## La4Ge3 (I-43d, Z = 4, powder X-ray diffraction)
Measured results
unit cell volume: 818.4 Å³

## BH4C6ClO2 (C2/c, Z = 4, 120 K, diffraction)
Measured results
unit cell volume: 648.6 Å³

## NpAl3 (AuCu3 type, Pm-3m, 4 atoms per cell, X-ray diffraction)
Measured results
unit cell volume: 77.31 Å³

## Ti2InC (P63/mmc, Z = 2, polycrystal, X-ray diffraction)
Measured results
unit cell volume: 119.7 Å³

## FeZrCl6 (P-31c, 16 atoms per cell)
Measured results
unit cell volume: 403.1 Å³

## LiFeHSO5 (P21/c, 36 atoms per cell, diffraction)
Measured results
unit cell volume: 365.3 Å³

## AuF3 (hexagonal, P6122, Z = 6)
Measured results
unit cell volume: 373.3 Å³

## Li14Cr2N8O (P-3, 25 atoms per cell, diffraction)
Measured results
unit cell volume: 244.1 Å³

## NaEuO2 (tetragonal α-LiFeO2 structure, I41/amd, 16 atoms per cell)
Measured results
unit cell volume: 230.7 Å³

## C8H8CuF6N4Si (P4/mmm, 28 atoms per cell, 298 K, diffraction)
Measured results
unit cell volume: 378.4 Å³

## K3CoN6O12 (Fm-3, Z = 4, diffraction)
Measured results
unit cell volume: 1144 Å³

## C8H9NO (P-1, 38 atoms per cell, 153 K, diffraction)
Measured results
unit cell volume: 353.7 Å³

## KCuO (I4/mmm, 24 atoms per cell, diffraction)
Measured results
unit cell volume: 475.6 Å³

## SnAu5 (R32, hexagonal axes, 18 atoms per cell, diffraction)
Measured results
unit cell volume: 321.8 Å³

## Nb3B2 (U3Si2 type, P4/mbm, 10 atoms per cell)
Measured results
unit cell volume: 125.5 Å³

## Li6FeCl8 (Fm-3m, Z = 4, neutron powder diffraction)
Measured results
unit cell volume: 1096 Å³

## LaSb (Fm-3m, Z = 4, diffraction)
Measured results
unit cell volume: 271.5 Å³

## DyMo16O44 (R-3, hexagonal axes, Z = 3, 293 K, diffraction)
Measured results
unit cell volume: 2750 Å³

## MoC3OS2Cl7 (Pc, 28 atoms per cell, diffraction)
Measured results
unit cell volume: 654.9 Å³

## PC4S4N4Cl2F6 (C2/c, Z = 4, 293 K, diffraction)
Measured results
unit cell volume: 1445 Å³

## NiCo2S4 (spinel, Fd-3m, 56 atoms per cell)
Measured results
unit cell volume: 826.3 Å³

## RbYbF3 (Pm-3m, 5 atoms per cell)
Measured results
unit cell volume: 92.96 Å³

## Rb2Mn2(SO4)3 (langbeinite, P213, Z = 4, X-ray powder diffraction)
Measured results
unit cell volume: 1066 Å³

## ZrZn2 (Fd-3m, 24 atoms per cell)
Measured results
unit cell volume: 404.1 Å³

## SiC (2H, P63mc, 4 atoms per cell)
Measured results
unit cell volume: 41.36 Å³

## TmCo3B2 (P6/mmm, Z = 1, diffraction)
Measured results
unit cell volume: 65.13 Å³

## Ca5Ni17Ge8 (Amm2, Z = 2, diffraction)
Measured results
unit cell volume: 912.5 Å³

## HoS (Fm-3m, Z = 4, diffraction)
Measured results
unit cell volume: 162.9 Å³

## La3GaCoS7 (P63, 24 atoms per cell, 173 K, diffraction)
Measured results
unit cell volume: 538.1 Å³

## CsCuO2 (Cmcm, Z = 4, diffraction)
Measured results
unit cell volume: 345.5 Å³

## BaCeO3 (Pnma, 20 atoms per cell, diffraction)
Measured results
unit cell volume: 338.4 Å³

## TbCoGa5 (HoCoGa5 type, P4/mmm, 7 atoms per cell)
Measured results
unit cell volume: 121.1 Å³